DFT results

## IrYB₄ (space group I4/mmm, No. 139)
DFT (r2SCAN) results
ε2^inter(3 eV): 12
ε2^inter(5 eV): 10

## TiSn2O4 (space group P42/mbc)
hybrid DFT (HSE06) results
calculated band gap: 1.95 eV
experiment: band gap 1.5 eV (powder, surface photovoltage spectroscopy)

## TaSbF₁₀ (space group P1̄, No. 2)
r2SCAN+rVV10 results
conduction-band density-of-states effective mass: 1.3 m_e
conduction band effective density of states Nc at 300 K: 3.9e+19 cm⁻³
energy separation between the two lowest conduction bands: 0.29 eV
hole effective mass mh*: 20 m_e
mdh*: 14 m_e
effective valence band density of states (300 K): 1.3e+21 cm⁻³

## ScRhAu2 (space group P4/mmm), +3% uniaxial strain along [110]
MS2 results
calculated band gap: 0.00 eV

## Nb4Fe4Si7 (space group I4/mmm)
DFT (r2SCAN) results
total magnetic moment per atom: 0.00 Bohr magnetons per atom

## Ba₂PbAs₂O₈ (space group R3̄m, No. 166)
hybrid DFT (HSE06) results
calculated band gap: 5.34 eV

## TiPt3Au2 (space group Cmmm)
PET-OMat-S (machine-learned potential) results
average volume per atom: 16.2 Å3/atom

## Sr₃Tl₂Br₈ (space group C2/m, No. 12)
r2SCAN+rVV10 results
conduction-band density-of-states effective mass: 0.54 m_e
conduction band effective density of states Nc at 300 K: 1e+19 cm⁻³
energy separation between the two lowest conduction bands: 0.52 eV
hole effective mass mh*: 2.8 m_e
mdh*: 5.4 m_e
effective valence band density of states (300 K): 3.1e+20 cm⁻³

## CoRu₄WMo₂ (space group C2/m, No. 12)
DFT (r2SCAN) results
average volume per atom: 14.0 Å3/atom

## MgCsH₃ (space group P6₃/mmc, No. 194)
Boltzmann equation in r2SCAN results
Wigner coherence term as a fraction of the total lattice thermal conductivity at 300 K (r2SCAN, Boltzmann transport): 7.00 %
r2SCAN anisotropy ratio (max/min) of the lattice thermal conductivity κL at 300 K: 1.2
κ_lat along the lowest-conductivity axis (T = 300 K, r²SCAN): 2.65 W/m·K
average frequency-normalised phonon broadening at 300 K at the r2SCAN level: 2.7 %
average lattice thermal conductivity at 300 K from the Boltzmann transport equation with r2SCAN: 2.99 W/m·K

## TiMg₃Se₅ (space group P3̄m1, No. 164)
r2SCAN+rVV10 results
ΔHf: -1.36 eV/atom

## Re₂TaS₂Se₄ (space group P3m1, No. 156)
rev-vdW-DF2 results
calculated band gap: 0.00 eV

## Cu₂ScYSi₂ (space group P3̄m1, No. 164)
DFT (r2SCAN) results
K0: 105 GPa

## KZn₄B₃O₉ (space group P2/c, No. 13), at 300 K
DFT (r2SCAN) results
κL along b: 1.2 W/m·K
κ_lat (c axis): 0.71 W/m·K

## BiMnOsO6 (space group P42nm)
r2SCAN+U results
ΔHf: -1.41 eV/atom

## Pca2₁ zirconia (110)/P2/c magnesium tungstate (110) heterostructure
r2SCAN+rVV10 with HSE06 band edges results
band offset VBM(ZrO₂) − VBM(MgWO₄): 0.483 eV
band offset CBM(ZrO₂) − CBM(MgWO₄): 1.17 eV

## Sn₂Ga₃Ir₆B₂ (space group P6̄2m, No. 189)
DFT (r2SCAN) results
ΔHf: -0.42 eV/atom

## InCuNd (space group P6̄2m, No. 189)
DFT (r2SCAN) results
ε2^inter(3 eV): 17
ε2^inter(5 eV): 7.2

## SnLa₂SrN₄ (space group Cmcm, No. 63)
r2SCAN shifted to the HSE06 gap results
calculated absorption edge offset above Eg: 0.64 eV
direct-transition absorption onset at α = 10 × 10⁴ cm⁻¹: 2.72 eV
direct absorption coefficient at 589 nm: 0.13 per μm
theoretical maximum power conversion efficiency of a 0.5 μm thick solar cell from direct absorption: 12.5 %

## CuMn₂V₃P₆O₂₄ (space group P1, No. 1)
r2SCAN+U results
d(log moment)/d(log volume): 0.14
bulk modulus: 129 GPa

## Si-I, Te_Si–Cᵢ pair
hybrid DFT (HSE06) results
remark: the host may rearrange around Te_Si–C_i(0)
binding energy of the complex (> 0 is attractive) for Te_Si⁰ + Cᵢ⁰ -> (Te_Si–Cᵢ)⁰: 1.65 eV

## Sn₂ZnBeAs₄ (space group I4̄, No. 82), electrons
r2SCAN + SOC results
remark: The undoped crystal's own electrons and holes change the coefficient by 10 μV/K or more up to 10¹⁸ per cm³ at 900 K, and the second set's often at heavier doping and lower temperature too. Those values hang on the gap, and on giving electrons and holes the same relaxation time. r2SCAN usually makes a gap too narrow. HSE06 gives these bands a gap of 1.09 eV
(PF/τ)_max (300 K): 12 ×10¹⁰ W/(m K² s)
(PF/τ)_max (600 K): 44 ×10¹⁰ W/(m K² s)
(PF/τ)_max (900 K): 82 ×10¹⁰ W/(m K² s)

## Sn₃Gd₈O₈ (space group C2/m, No. 12)
DFT (r2SCAN) results
D(EF) with spin-orbit interaction: 0.06 per eV per atom

## LuY₂Mg₃ (space group P4/mmm, No. 123)
hybrid DFT (HSE06) results
calculated band gap: 0.00 eV

## monazite-type BiPO₄ (space group P2₁/c, No. 14), N_O defect, site 4e at 0.35 0.6 0.04, in the growth that favours it most
r2SCAN with HSE06 band edges results
defect formation energy at the valence band maximum (q = +3): -1.04 eV
defect formation energy at the valence band maximum (q = +2): -0.23 eV
defect formation energy at the valence band maximum (q = +1): 1.09 eV
defect formation energy at the valence band maximum (q = 0): 2.60 eV
defect formation energy at the valence band maximum (q = -1): 4.32 eV

## Na₃OCl (space group Pm3̄m, No. 221), (100) face, top layer Na₂O, then NaCl, from the bulk band edges
hybrid DFT (HSE06) results
surface ionization energy: 5.05 eV

## Zn₂BaP₂ (space group P3̄m1, No. 164)
r2SCAN shifted to the HSE06 gap results
calculated absorption edge offset above Eg: 0.78 eV
direct-transition absorption onset at α = 10 × 10⁴ cm⁻¹: 2.23 eV
direct absorption coefficient at 589 nm: 2.2 per μm
theoretical maximum power conversion efficiency of a 0.5 μm thick solar cell from direct absorption: 14.3 %

## C₂₃H₁₃Cl₂NO (space group P1̄, No. 2)
r2SCAN+rVV10 results
effective mass of holes at 12° to the b-axis: 6.8 m_e
hole mass 15° off [101]: 21 m_e

## Y₃N₂S (space group P3̄m1, No. 164)
DFT (r2SCAN) results
yttrium 4d density of states at the Fermi energy per eV per yttrium atom: 0.31
nitrogen 2p density of states at the Fermi energy per eV per nitrogen atom: 0.033
sulfur 3p density of states at the Fermi energy per eV per sulfur atom: 0.038

## Hf₃Ge (space group P4₂/n, No. 86), at 300 K
DFT (r2SCAN) results
size of cubic forces relative to harmonic forces in per cent for classical thermal motion: 13
percentage contribution of four-phonon processes to the scattering of heat-carrying phonons: 9
percentage contribution of tunneling to thermal conductivity: 9

## IrLaCa₂Sr (space group P4/mmm, No. 123), neutral Ca_Sr defect, 30-atom cell, from the pure elements
vdW-DF results
remark: doubtful: it includes the strain energy of another functional's geometry
formation energy E_f: 0.08 eV

## Ni2CuIn (space group Fm-3m)
DFT (PBEsol) results
average volume per atom: 12.8 Å3/atom